First-principles data

## orthorhombic CuMgP (space group Pnma), Va_{Cu} defect
DFT-HSE06 results
acceptor ionization energy (−1/0): 0.01 eV
trap depth E_c − E_t (−1/0): 0.48 eV

## C9H8O4S (space group P-1)
r²SCAN+rVV10 results
distance to the convex hull: 179 meV per atom
crystal binding energy relative to isolated atoms: 5.06 eV atom⁻¹
crystallographic density D_x: 1.62 g/cm³

## TaCr2 (space group Fd-3m)
DFT-r2SCAN results
V/N: 13.6 Å³ per atom
experimental value: TaCr2 (P63/mmc): volume = 14.11 Å³/atom (diffraction)

## tetragonal Al₃Ir₂Rh (space group P4/mmm)
DFT-r2SCAN results
Rh 4d contribution to N(E_F) in states per eV per Rh atom: 0.48
Ir 5d contribution to N(E_F) in states per eV per Ir atom: 0.19
Al 3p contribution to N(E_F) in states per eV per Al atom: 0.093

## rhombohedral AgAu₂Ba₆Pt (space group R3)
DFT-r2SCAN results
silver electric field gradient (V_zz): -0.44 ×10²¹ V/m²
silver electric field gradient (EFG) asymmetry parameter: 0.00

## orthorhombic SbTe₂Y₃ (space group Immm)
r²SCAN+rVV10 results
occupation n_4d per Y atom: 2.2
occupation n_5s per Sb atom: 1.5
DOS-weighted average of E − E_F over occupied Sb 5s states: -10.17 eV
occupation n_5p per Sb atom: 3.9
DOS-weighted average of E − E_F over occupied Sb 5p states: -3.21 eV
occupation n_5s per Te atom: 1.6

## monoclinic Ga₅Pd₁₃ (space group C2/m)
DFT-r2SCAN results
E_f: -0.56 eV atom⁻¹

## rhombohedral Hg₅STe₄ (space group R3m)
r²SCAN+rVV10 results
magnetic moment per atom: 0.00 Bohr magnetons per atom